WRu2Cu in #123 by PBEsol => mean atomic volume 13.6 Å³/atom
Bi2MnRuO8 in Cmmm by r2SCAN+U => C44 48.7 GPa, C55 101 GPa, C66 32.0 GPa
Sr4Ir0.5Pd0.5O6 in #167, random substitutional alloy by r2SCAN => mixing enthalpy ΔH_mix 0.4 meV/atom, regular-solution interaction parameter 0.016 eV per shared site, total spin moment per atom 0.05 μB per atom, volumetric mass density 6.08 g/cm³, volume in excess of the Vegard's law prediction 0.0 %
ScVN2 in #227 by r2SCAN => formation energy -1.72 eV per atom
Zr2Cu2GeSiP2 in #115 by r2SCAN => reflectivity for light of wavelength 450 nm 46 %, reflectivity for light of wavelength 550 nm 48 %, reflectivity for light of wavelength 633 nm 49 %, reflectivity for light of wavelength 650 nm 49 %
alpha-NaVO2 by r2SCAN => formation energy -2.40 eV per atom
MgMo2O7 in #14 by r2SCAN => C11 119 GPa, C12 45.9 GPa, C13 6.2 GPa, C22 88.8 GPa, C23 6.0 GPa, C33 33.1 GPa
Cs2LiYI6 in #225 by WC => formation energy -1.82 eV per atom
Ni5Pt6Sn in #71 by r2SCAN => magnetic moment 0.48 μB per atom
Ni5ZnS in P4/mmm by r2SCAN => plasma frequency ωp 2.55 eV, rms electron group velocity at EF 3.42 ×10⁵ m/s, ρ0λ product 28.4 ×10⁻¹⁶ Ω m², smallest principal plasma frequency 2.34 eV, Drude plasma energy (maximum over directions) 2.92 eV, resistivity × MFP along the best axis 22.3 ×10⁻¹⁶ Ω m²
YMn2Si2 in #139 by PBEsol => electronic mean free path λ at T = 300 K weighted by contribution to the current 6.7 nm, abs((j_↑ − j_↓)/(j_↑ + j_↓)) 0.0 %
La3Ni13B2 in P6/mmm by r2SCAN => EFG tensor eigenvalue Vzz for B -0.44 ×10²¹ V/m², η of the EFG at B 0.00, absolute value of the nuclear quadrupole coupling constant of boron 0.434 MHz, B NQR frequency ν_NQR (highest line) 0.217 MHz
Tl4PbSe3 in P4/ncc by r2SCAN+rVV10 => occupation n_6s per Tl atom 1.7, centre of gravity of the occupied Tl 6s states with respect to the top of the valence band -5.16 eV, occupation n_6p per Tl atom 1.2, occupation n_6s per Pb atom 1.9, centre of gravity of the occupied Pb 6s states with respect to the top of the valence band -7.92 eV, occupation n_6p per Pb atom 1.6
C13H10BrN3 in P21 by r2SCAN+rVV10 => energy above the hull (EAH) 281 meV/atom, cohesive energy 5.13 eV per atom, volumetric mass density 1.77 g/cm³
Ca2Pt in P-62m by r2SCAN => reflectivity for light of wavelength 450 nm 35 %, reflectivity for light of wavelength 550 nm 60 %, reflectivity for light of wavelength 633 nm 63 %, reflectivity for light of wavelength 650 nm 62 %
Gd3ONSe2 in #12, absolute temperature 600 K by r2SCAN => median mean free path of heat-carrying phonons 14 nm, median group velocity of heat-carrying phonons 2.1 km s⁻¹, median heat-carrier lifetime 6.3 ps
La2Ag4Al3Sn in P-4m2 by r2SCAN (remark: metallic, and in good metals electrons carry most of the heat) => Pugh's ductility index (B/G) 2.53, compressional wave velocity 4.23 km s⁻¹, shear sound velocity 2.15 km s⁻¹, Debye velocity 2.41 km s⁻¹, Debye temperature 256 K, κ_min 0.60 W/mK
SnTa2O6 in C2/c by r2SCAN => electron effective mass m* 2.30 m_0
Yb(SeO3)Cl in #62 by r2SCAN => energy above the hull (EAH) 0.0 meV/atom, cohesive energy 4.41 eV per atom, volumetric mass density 5.18 g/cm³, formation energy E_f calculated with spin–orbit coupling (SOC) -2.036 eV per atom
HfSn2S6 in #162, 2D form, 1L nanosheet by r2SCAN+D3(BJ) => energy of cleavage 0.28 J/m2
In4AlGa3N2As6 in #8 by r2SCAN => nearest-neighbor distance averaged over Al atoms 1.900 Å, nearest-neighbor distance averaged over Ga atoms 1.999 Å
Mo(110)/AgGaS2(110) by r2SCAN+rVV10 => d_min (film–substrate) 2.41 Å, interface dipole barrier 0.24 eV
alpha-ZrSi(100) in #62, Zr-terminated, with Si beneath by r2SCAN => workfunction 2.56 eV
Dy(SeO3)Cl in Pnma, neutral Cl vacancy, Cl-rich by r2SCAN => formation energy before geometry optimization 4.89 eV, change in the non-4f part of the net moment 1 μ_B
RbBe2(BO3)F2 in #167 by r2SCAN => vibrational contribution to the free energy at 50 K 97 meV/atom, vibrational contribution to the free energy at 100 K 95 meV/atom, vibrational contribution to the free energy at 200 K 85 meV/atom, vibrational contribution to the free energy at 298 K 70 meV/atom, vibrational contribution to the free energy at 600 K -6 meV/atom, vibrational contribution to the free energy at 1000 K -158 meV/atom
Ac3PdO6 in P-1 by r2SCAN => splitting between the top valence band and the next same-spin band 0.14 eV
Ti3Nb3Ga2 in #155, spin-orbit: if heavy by r2SCAN with the coupling to phonons => γ (r2SCAN, with SOC correction if any) 75.02 mJ/(mol K²)
SrLaFeWO6 in P21/m by r2SCAN+U => largest local moment 3.40 μ_B, saturation magnetization 0.00 T, magnetic energy difference ΔE = E_other − EFM (lowest-energy other order) -48 meV per magnetic atom
Ag2MgO4 in #88 by r2SCAN + spin-orbit coupling (remark: The undoped crystal's own electrons and holes change the coefficient by 10 μV/K or more up to 10¹⁸ per cm³ at 900 K, and the second set's often at heavier doping and lower temperature too. Those values hang on the gap, and on giving electrons and holes the same relaxation time. r2SCAN usually makes a gap too narrow; The holes are so heavy that they may hop rather than move in bands, which the calculation assumes) => intrinsic Seebeck coefficient at 900 K -516 μV K⁻¹
Mg3Ru2ZnSn3 in P-62m by r2SCAN => ε1 at 633 nm 6.7, imaginary part of the dielectric constant at a wavelength of 633 nm 19
Ba2ThS6 in #137 by GW (G₀W₀@r2SCAN) => theoretical Eg 2.94 eV [measured: band gap = 2.46 eV (optical measurement)]
KSr2ScCl8 in #10 by r2SCAN+rVV10 shifted to the HSE06 gap => static refractive index n(0) 1.66, ion-clamped dielectric constant 2.76, real refractive index (589 nm) 1.69, double refraction at long wavelengths 0.030, birefringence (λ = 589 nm) 0.032, Abbe coefficient 38